BaS₃ (barium trisulfide) (No. 113), -3% biaxial strain in the (110) plane
functional: DFT (PBEsol)
strain normal to the (110) plane: 1.363 %

TiRu2Ga (P4/mmm)
functional: DFT (PBEsol)
density of states within about 0.2 eV of the Fermi level: 0.605 states/eV per atom
mean Fermi velocity: 3.953 10⁵ m/s
shear modulus (Hill average): 99.34 GPa
Young's modulus (Hill average): 261.1 GPa
elastic constant C11: 352.3 GPa
elastic constant C12: 179.0 GPa

Rb2GeBr6 (P-3m1)
functional: hybrid DFT (HSE06)
calculated least direct gap: 1.75 eV

Ca2Y2S5 (P4/m)
functional: r2SCAN+rVV10
volume: 24.2 Å³ per atom

Ga₂PAs (No. 166), on the lattice of Al2PAs
functional: MACE-MPA-0 (machine-learned potential)
bulk modulus: 106 GPa

body-centered cubic molybdenum
functional: DFT (PBE)
density of states within about 0.4 eV of the Fermi level: 0.652 states/eV per atom

SiS₂ (silicon disulfide) (No. 14), isolated sheet, 2 layers
functional: MACE-MPA-0+D3(BJ) (machine-learned potential)
cleavage energy: 0.28 J/m²

BN (boron nitride) (No. 187), isolated sheet, 1 layer
functional: rVV10
cleavage energy: 0.39 J/m²

RuSeS (No. 29)
functional: DFT (r2SCAN)
density: 7.20 g/cm³
cohesive energy: 4.52 eV/atom

Li₂NbBiO₆ (No. 148), +1.5% biaxial strain in the (0001) plane
functional: DFT (PBEsol)
hole mass (harmonic mean over directions): 2.253 m_e

Si3O4BrCl3 (C2)
functional: DFT (r2SCAN)
density: 1.86 g/cm³
energy above competing phases: 12 meV/atom
cohesive energy: 5.01 eV/atom

BaGaSiH (No. 194)
functional: DFT (r2SCAN)
density: 4.71 g/cm³
energy above competing phases: 15 meV/atom
cohesive energy: 3.48 eV/atom

LiI (lithium iodide) (No. 186)
functional: DFT-LDA
volume: 29.9 Å³ per atom
experiment: LiI (Fm-3m): volume 27.00 Å³/atom (diffraction)

rock-salt TiC (Fm-3m), +3.38% shear strain between [110] and [001]
functional: MACE-MPA-0 (machine-learned potential)
lowest optical phonon at the zone centre (negative if imaginary): 458.1 cm⁻¹

VCoAsTe (No. 156), double counting: fixed, kelvin: 600
functional: PBEsol+DMFT at 600 K with a fixed double counting
magnetic ions' share of the states at the poorer edge of the gap by DMFT, taken as 0 if there is no gap or a wide band sets it: 0.0 %

HfRuTi₂N₄ (No. 99)
functional: SevenNet-0 (machine-learned potential)
remark: doubtful: it relaxed to a cell whose proportions differ from the given one's by over 8%
lowest optical phonon at the zone centre (negative if imaginary): 45.08 cm⁻¹